Computed values

With HSE06, we obtain for YbPdGe (space group Imm2) a calculated band gap of 0.00 eV. Experimentally, it has a band gap of 0 eV (a metal, no gap).
With r2SCAN+rVV10, we obtain for ZnInAlSe<sub>4</sub> (space group I-4) an isochoric specific heat capacity (298 K) of 0.311 J/g·K.
Calculations on WAg<sub>2</sub>Cu (space group Pmmm) with PET-MAD-S 1.6 (machine-learned potential) yield an atomic volume of 15.4 A^3/atom.
With rVV10, we obtain for HfTaTeSSe<sub>2</sub> (space group Pm) ((001) plane strained biaxially by -1.2%) an atomic volume of 24.2 A^3/atom.
Calculations on 2H epsilon-GaSe with r2SCAN+rVV10 and r2SCAN yield an electron Fröhlich parameter α<sub>e</sub> of 0.260, an electron-polaron binding energy E<sub>b</sub> of 7.9 meV, a polaron mass for electrons of 0.15 m_e, a hole Fröhlich parameter α<sub>h</sub> of 0.535, a polaron binding energy for holes of 16 meV and a polaron-renormalized hole effective mass of 0.38 m_e.
With HSE06, we obtain for Si<sub>0.83</sub>Sr<sub>0.17</sub>O<sub>1.354</sub>N<sub>0.318</sub> glass (remark: a learned potential made the glass) a calculated electronic gap counting tail states of 4.714 eV.
With PBEsol, we obtain for YZnSn (space group P6<sub>3</sub>/mmc) ((0001) plane strained biaxially by +0.5%) an atomic volume of 21.8 A^3/atom.
With r²SCAN, we obtain for NbRuRhGe (space group I-4m2) an enthalpy of formation of -0.47 eV/atom.
Calculations on TlInSn<sub>2</sub>Br<sub>6</sub> (space group R3) with r2SCAN+rVV10 yield a hull distance of 51 meV atom⁻¹, an energy of cohesion of 2.89 eV/atom, a theoretical density of 5.04 g/cc and a formation energy per atom including spin-orbit coupling of -0.780 eV/atom.
Calculations on Ca2GeS4 (space group P21/m) with LDA yield an effective mass of electrons of 0.65 m_e.
With perturbation theory (r2SCAN), we obtain for KNaGa2BiSb7 (space group Pmn21) (temperature: 600, bands: hse06, carriers: electrons, doping: 19) an electronic contribution to the dielectric constant as entered in AMSET of 13.0.
Calculations on ordered In<sub>0.5</sub>Ga<sub>0.5</sub>AlO<sub>3</sub> (space group C2/c) (at T = 300 K) with r²SCAN yield a lattice contribution to the thermal conductivity along a within one grain of size 100 nm of 3.9 W m-1 K-1, a phonon thermal conductivity in the b direction inside one 100 nm grain of 2.9 W m-1 K-1 and a κ<sub>L</sub> along c in a single 100 nm grain of 5.3 W m-1 K-1.